Calculated properties

[GGA-PBEsol] Th2AlGe2 in P4/mbm: volume = 22.6 Å³ per atom
[r²SCAN] KNaTe in Pnma: volume = 34.0 Å³ per atom; vs experimental value: volume = 33.78 Å³/atom (diffraction)
[HSE06+D3] LaBiS3 in Pnma: volume = 24.1 Å³ per atom
[GGA-PBEsol] GaAlN2 in R3m: volume = 10.9 Å³ per atom
[r²SCAN] KYCu2P2 in P-3m1: volume = 20.1 Å³ per atom
[r²SCAN] ScMgGa in P-62m: volume = 20.6 Å³ per atom
[LDA] TaMoN in R3m: volume = 12.3 Å³ per atom; vs experimental value: TaMoN (P4/nmm): volume = 12.34 Å³/atom (diffraction)
[GGA-PBE] Cs3Cl4 in P4/mmm: volume = 50.8 Å³ per atom
[LDA] KMgP in P4/nmm: volume = 23.4 Å³ per atom
[MACE-MPA-0 (machine-learned potential)] Pt2Al3 in P-3m1: volume = 16.2 Å³ per atom
[PET-OMat-S (machine-learned potential)] cristobalite-type boron arsenate: volume = 12.0 Å³ per atom; vs experimental value: volume = 11.26 Å³/atom (diffraction)
[GGA-PBEsol] SrPt2Si2 in I4/mmm: volume = 18.2 Å³ per atom
[r2SCAN+rVV10] Cr2SeSCl2 in Pmm2: volume = 20.6 Å³ per atom
[r²SCAN] CaCoSi in P4/nmm, no spin: volume = 19.1 Å³ per atom
[MACE-MPA-0 (machine-learned potential)] vanadium dioxide(R) (remark: doubtful: it relaxed to a cell whose proportions differ from the given one's by over 8%): volume = 10.3 Å³ per atom; vs experimental value: volume = 9.77 Å³/atom (diffraction)
[GGA-PBE] LaIrSi3 in I4mm: volume = 18.4 Å³ per atom; vs experimental value: volume = 18.04 Å³/atom (diffraction)
[GGA-PBE] Pt2AuCd in R-3m: volume = 17.1 Å³ per atom
[r²SCAN] LiScZnP2 in P3m1: volume = 16.8 Å³ per atom
[GGA-PBE] BaCa2Br6 in P-31m: volume = 42.1 Å³ per atom
[r2SCAN+rVV10] Tl3SbS3 in R3m: volume = 27.6 Å³ per atom
[r²SCAN] V2Be3As in P63/mmc: volume = 10.4 Å³ per atom
[r2SCAN+rVV10] CdCrO4 in Cmcm: volume = 14.0 Å³ per atom; vs experimental value: volume = 14.29 Å³/atom (diffraction)
[r2SCAN+rVV10] Pt2B2Xe in I4/mmm, no spin: volume = 24.5 Å³ per atom
[GGA-PBEsol] copper scandium oxide in P4/mmm: volume = 10.3 Å³ per atom; vs experimental value: CuScO2 (P63/mmc): volume = 12.78 Å³/atom (200 K, diffraction)